DFT results

formula	symmetry	case	functional	volume [Å³ per atom]	measured
vacancy-ordered double perovskite Cs₂SnCl₆	-	(001) plane strained biaxially by +1%	r2SCAN	32.1	unstrained Cs2SnCl6 (Fm-3m): volume = 30.97 Å³/atom (diffraction)
SrNiSn₄ intermetallic	Cmcm	-	r2SCAN	24.6	-
barium magnesium chloride (Ba₂MgCl₆)	Fm3̄m	-	r2SCAN+rVV10	24.9	-
wurtzite AlN	P63mc	+1% biaxial strain in the (10-10) plane	MEAM (force field)	10.5	unstrained AlN (P63mc): volume = 10.43 Å³/atom (diffraction)
CuZnSTe	R3m	-	PBEsol	21.5	-
Pd4H3	R-3m	-	r2SCAN	9.7	-
PtRh	R-3m	-	r2SCAN	14.6	-
ordered Mg₀.₇₅Zn₀.₂₅O	I4/mmm	(001) plane strained biaxially by +2.4%	PET-OMAD-S+D3(BJ) (machine-learned potential)	9.5	-
CuS2	Pnnm	-	LDA	15.4	CuS2 (P21): volume = 15.50 Å³/atom (293 K, diffraction)
radium dysprosium bismuth oxide (Ra₂DyBiO₆)	Fm3̄m	-	r2SCAN	16.4	-
ordered SnSe₀.₅S₁.₅	R3̄m	-	r2SCAN+rVV10	24.2	-
lanthanum rhodium boride (LaRh₃B₂)	P6/mmm	-	PBE	13.8	volume = 13.63 Å³/atom (diffraction)
potassium lithium titanium sulfide (KLiTiS₃)	C2/c	-	r2SCAN	22.1	-
PdPt₂Tl₃ intermetallic	Cmmm	-	r2SCAN+rVV10	21.4	-
Ta₂TcSbS₆	Amm2	-	optB86b-vdW	19.3	-
yttrium scandium selenide (YScSe₂)	R3̄m	-	r2SCAN	22.1	-